Calculated properties

crystal, symmetry, case, functional, remark, result, measured
strontium magnesium tetrafluoride (SrMgF₄), Cmc2₁, substitutional Li on the Sr site, r2SCAN with HSE06 band edges, further charges may be stable, ε(0/-) − Ev 2.70 eV; Ec − ε(0/-) 6.42 eV, -
CrTeSe₄, C2/m, -, r2SCAN+rVV10, -, "RMS atomic displacement (Cr, a axis, 298 K) 0.108 angstrom; u_rms(Cr) along b at 298 K 0.080 angstrom; r.m.s. amplitude of thermal vibration of Cr along the c-axis at T = 298 K 0.080 angstrom; RMS atomic displacement (Te, a axis, 298 K) 0.117 angstrom; u_rms(Te) along b at 298 K 0.083 angstrom; r.m.s. amplitude of thermal vibration of Te along the c-axis at T = 298 K 0.087 angstrom", -
Ni₃In₂Se₂ shandite, -, biaxially strained by -1.5% in the (11-20) plane, HSE06 hybrid DFT, -, electronic DOS in a window of about ±0.2 eV centered on the Fermi energy 0.250 states/eV per atom; strain energy 3.550 meV atom⁻¹; mean biaxial stress (tension positive) -2.197 GPa, -
AgLi₂IrH₆, P-3m1, biaxially strained by -0.5% in the (0001) plane, HSE06 hybrid DFT, -, a 4.757 angstrom; c 5.442 angstrom; theoretical density 4.982 g/cm³; nearest-neighbor distance averaged over all atoms 1.793 angstrom; min. Li–1NN distance 2.012 angstrom; maximum distance from Li to its first-shell neighbors 2.012 angstrom, -
rubidium hexaiodopalladate(IV) (Rb₂PdI₆), I4/m, -, SevenNet-0 (machine-learned potential), doubtful, formation enthalpy -0.9 eV/atom, -
Nb3Co2Al3, P-62m, -, DFT (PBEsol), -, formation enthalpy -0.3 eV/atom, -
CuAu-ordered copper aluminium disulphide, -, "substitutional Gd on the Cu site, defect formation energy minimized over growth conditions", r2SCAN with HSE06 band edges, further charges may be stable, formation energy ΔEf with the Fermi level at the center of the bandgap 3.38 eV, -
CdAl₄O₇, C2/c, at T = 300 K, r2SCAN meta-GGA, -, ω at 50% κph accumulation (100 nm grains) 109 1/cm; ω at 90% κph accumulation (100 nm grains) 373 1/cm, -
Sm₃Fe₅O₁₂, Ia-3d, -, r2SCAN+U, -, bulk elastic modulus 164 GPa, -
bilayer Ta2PtSe7, -, -, r2SCAN+rVV10, -, normal traction–separation stiffness 58.7 GPa/nm; interfacial shear stiffness 15.0 GPa/nm; interlayer gap d_gap (nucleus to nucleus) 0.783 angstrom, -
YRhF6, R-3, at 300 K, r2SCAN meta-GGA, -, "a-axis phonon thermal conductivity κph 2.3 W/(m·K); κL,b 2.3 W/(m·K); c-axis phonon thermal conductivity kph 3.7 W/(m·K)", -
Li₃RhH₆, Pnma, "(001) surface, H termination above Li, 2 H and Rh, from the bulk band edges", HSE06 hybrid DFT, -, surface electron affinity χ 2.7 eV, -
AlWO₄, C2/m, -, r2SCAN meta-GGA, -, average volume per atom 10 Å³/atom, volume 9.78 Å³/atom (diffraction)
BaZn2O3, Immm, "Cl on O's site, site 2c at 0.5 0.5 0, in the growth that favours it most", r2SCAN with HSE06 band edges, further charges may be stable, energy of formation for net charge 0 with the electron chemical potential at the VBM 3.43 eV, -
CuTa₄S₈, P-1, -, r2SCAN+rVV10, -, single-layer strain on separation from the parent crystal 0.0 %; bulk interlayer spacing 12.50 angstrom; minimum interatomic separation between neighbouring layers 3.49 angstrom, -
GaIF, P-1, -, r2SCAN+rVV10, -, electron effective mass for density of states calculations 0.61 m0; effective density of states in the conduction band at 300 K 1.2e+19 per cm³; splitting between the lowest and second-lowest conduction bands 1.61 eV; hole effective mass 1.6 m0; hole density-of-states effective mass 2.4 m0; 300 K effective density of valence-band states NV 9.6e+19 per cm³, -
Rb3Tl4Cl8, C2/m, -, r2SCAN+rVV10 shifted to the HSE06 gap, -, "calculated absorption threshold measured from the band-gap energy 0.07 eV; E_onset (direct absorption, α = 10/μm) 4.00 eV; α_dir(589 nm) 1.3 per μm; ideal solar cell efficiency for a 0.5 μm thick absorber with direct absorption only 6.0 %", -
glassy GeTeSeS (atomic ratio Ge:Te:Se:S = 20:30:25:25), -, -, r2SCAN+rVV10, a learned potential made the glass; this method failed its lab check; its conductivities tend to be low, Allen–Feldman κ at 100 K 0.119 W/(m·K); Allen–Feldman κ at 150 K 0.126 W/(m·K); Allen–Feldman κ at 200 K 0.129 W/(m·K); Allen–Feldman κ at 250 K 0.130 W/(m·K); Allen–Feldman κ at 400 K 0.132 W/(m·K); Allen–Feldman κ at 500 K 0.132 W/(m·K), -
Ca2HfZrSbP3, Pm, +1% biaxial strain in the (001) plane, PET-MAD-S 1.6 (machine-learned potential), -, wavenumber of the lowest-lying optical phonon at the Brillouin zone centre (negative if imaginary) 70.02 1/cm, -
HfPo, P6₃/mmc, -, optB88-vdW, -, electronic DOS in a window of about ±0.4 eV centered on the Fermi energy 0.475 states/eV per atom, -
BaPtIn2, Cmcm, -, r2SCAN meta-GGA, -, DOS(EF) (with SOC) 0.40 per eV per atom, -
SnP2S6, R3, -, r2SCAN+rVV10, -, shear modulus G 17 GPa; Young's modulus of elasticity 42 GPa, -
LiMgNiZn₃, C2, -, HSE06 hybrid DFT, -, calculated bandgap energy 0.0 eV, -
Sc₂ZrIn, P4/mmm, -, DFT-LDA, -, average volume per atom 21 Å³/atom, -
strontium aluminum niobate (Sr₂AlNbO₆), I4/m, +2.4% axial strain in the [110] direction, r2SCAN meta-GGA, doubtful, wavenumber of the lowest-lying optical phonon at the Brillouin zone centre (negative if imaginary) -44.66 1/cm; ⟨ε∞⟩ 4.232; isotropically averaged refractive index n(λ → ∞) 2.057, -
Sc₂HfB₆, P6/mmm, -, r2SCAN meta-GGA, -, unsigned quadrupole coupling constant (QCC) of Hf 730 MHz; maximum hafnium nuclear quadrupole resonance (NQR) frequency 157 MHz; Vzz(B) 0.38 ×10²¹ V/m²; electric field gradient asymmetry η at the boron nucleus 0.01; unsigned quadrupole coupling constant (QCC) of B 0.373 MHz; maximum boron nuclear quadrupole resonance (NQR) frequency 0.187 MHz, -
LaPt₃Si₂, C2/m, -, r2SCAN meta-GGA, -, shear modulus G 50.0 GPa; Young's modulus of elasticity 135 GPa; Poisson's ratio σ 0.35; theoretical density 11.9 g/cm³; bulk modulus 150 GPa; universal anisotropy factor AU 0.77, -
CsCu₂TcI₈, C2/m, -, r2SCAN+U+rVV10, -, hull distance 68 meV atom⁻¹; theoretical density 5.21 g/cm³; heat of formation with spin-orbit effects included -0.473 eV/atom, -
Ca₇Mg₂N₆, C2/m, "substitutional O on the N site (5-fold site), 1/12 substitution", HSE06 hybrid DFT, -, calculated widest DOS gap near the Fermi level EF 1.239 eV; calculated energy of the lowest unoccupied state relative to the highest occupied state 0.338 eV; total magnetization of the cell 1 μB; maximum atom-resolved spin moment 0.041 μB, -
C₁₈H₁₃Br₃N₂O, P-1, -, r2SCAN+rVV10, -, effective mass of electrons 6.00 m0, -
K2NbO2F3, Pnma, -, r2SCAN meta-GGA, -, C44 26.5 GPa; C55 19.8 GPa; C66 23.9 GPa, -
TiNi₃Zn₂, P4/mmm, -, DFT (PBEsol), -, formation enthalpy -0.3 eV/atom, -